Computed values

formula  symmetry  system  method  result  experimental value
ZnCuNi  No. 99  -  r²SCAN  mass density 8.97 g/cc; energy above the convex hull of competing phases 38 meV/atom; atomisation energy per atom 3.47 eV atom⁻¹; total DOS at the Fermi energy 0.32 per eV per atom  -
Nb$_3$TaHf$_4$O$_{18}$  No. 1  -  HSE06 with spin-orbit coupling  computed VBM–CBM gap 4.36 eV  -
Al$_4$PAsSb$_2$  No. 121  -  PET-OMat-S+D3(BJ) (machine-learned potential)  min. optical phonon freq. at Γ (imag. as negative) 78.19 cm⁻¹; direction-averaged lattice contribution to the thermal conductivity at 300 K 29.61 W/(m K); 300 K lattice thermal conductivity (LTC) transverse to the c axis 31.78 W/(m K); lattice contribution to the c-axis thermal conductivity at 300 K 25.25 W/(m K); orientation-averaged phonon thermal conductivity at 300 K for isotopically pure material 30.14 W/(m K)  -
Ba5Se4  I4/m  -  r2SCAN+rVV10  computed VBM–CBM gap 0.00 eV  -
LiB$_2$H$_6$  No. 3  -  GGA-PBE  E$_{form}$ -0.21 eV atom⁻¹  -
MgI$_2$O$_6$  No. 143  -  HSE06+D3  computed direct gap E$_g$^dir 5.18 eV; mass density 5.02 g/cc; energy above the convex hull of competing phases 19 meV/atom  -
BaCuTeF  P4/nmm  -  r2SCAN+rVV10  mass density 6.40 g/cc; energy above the convex hull of competing phases -13 meV/atom; atomisation energy per atom 4.60 eV atom⁻¹  -
PbSeO3  P21/m  -  HSE06, of the electrons alone, at long wavelengths  birefringence Δn 0.132; refractive index (RI) 1.997  refractive index = 2.12 (mineral optics)
Pb$_4$NiCs  No. 140  -  r²SCAN  mass density 8.35 g/cc; energy above the convex hull of competing phases 89 meV/atom; atomisation energy per atom 2.86 eV atom⁻¹; total DOS at the Fermi energy 0.80 per eV per atom  -
BiTl$_2$Na  No. 225  -  r2SCAN, harmonic  frequency of the lowest-lying optic mode at the Brillouin-zone centre (r²SCAN, imaginary taken as negative) 60 cm⁻¹; r2SCAN maximum zone-center phonon frequency without the nonanalytic correction 103 cm⁻¹; r2SCAN minimum phonon frequency ω$_{min}$ over cell-doubling modes (< 0 if imaginary) 16 cm⁻¹; maximum phonon wavenumber at the r2SCAN level 112 cm⁻¹  -
HfAs  No. 225  -  GGA-PBE  mass density 10.56 g/cc; energy above the convex hull of competing phases 92 meV/atom; atomisation energy per atom 5.59 eV atom⁻¹; total DOS at the Fermi energy 0.47 per eV per atom  -
LiSi2BO6  C2  -  GGA-PBE  net magnetization 0.00 Bohr magnetons per atom  -
PtBa$_2$H$_6$  No. 225  -  r2SCAN with the coupling to phonons  Sommerfeld constant γ from r2SCAN 9.78 mJ/(mol K²)  -
ScTlTe$_2$  No. 166  temperature: 600, bands: hse06, carriers: electrons, doping: 19  AMSET without the carriers' screening of phonons (r2SCAN's bands fitted to HSE06's, with spin-orbit coupling)  AMSET-calculated electron mobility μ$_e$ at 600 K 8 cm²/Vs; second-best-axis μ$_n$ at 600 K computed with AMSET 12 cm²/Vs; polar optical phonon (POP) fraction of intrinsic electron scattering at 600 K 97 %; intrinsic electron–polar-phonon scattering rate at 600 K 259.2 per ps; electron drift mobility μ computed using AMSET at a carrier density of 10¹⁹ cm⁻³ and 600 K 8 cm²/Vs; electrical conductivity σ calculated with AMSET for 10¹⁹ cm⁻³ electron doping at 600 K 16 S/cm  -
Mn3V3O8  C2/m  -  r²SCAN  computed direct gap E$_g$^dir 0.65 eV  -
Ag  -  -  LDA  density of states within about 0.4 eV of the Fermi energy 0.287 states/eV per atom  -
LaPd2Ge2  I4/mmm  -  LDA  density of states within about 0.2 eV of the Fermi energy 0.552 states/eV per atom  -
CsCl-type AlY  -  -  PBEsol with the coupling to phonons  γ 1.92 mJ/(mol K²)  -
IrLaGe$_2$(110)  No. 63  -  PET-MAD  MLIP molecular adsorption energy of CH$_4$ (MLIP-relaxed structures) -0.27 eV  -
Hg$_2$TlRbBr$_6$  No. 11  spin polarisation off  r2SCAN+rVV10  mass density 6.03 g/cc; atomisation energy per atom 2.26 eV atom⁻¹  -
BiSrCsO$_3$  No. 186  -  r²SCAN  volume per atom 21.3 A^3/atom  -
UO$_5$S  No. 11  -  r²SCAN  total (electronic + ionic) dielectric constant 7.1  -
VTa$_2$N$_3$  No. 187  at the lattice parameters of Ta$_2$NbN$_3$  r²SCAN  density of states within about 0.2 eV of the Fermi energy 0.057 states/eV per atom  -
UO$_2$Cl$_2$  No. 62  -  r2SCAN+rVV10  E$_{form}$ -2.65 eV atom⁻¹  formation enthalpy = -1243.6 kJ/mol (single crystal, 298.15 K, solution calorimetry)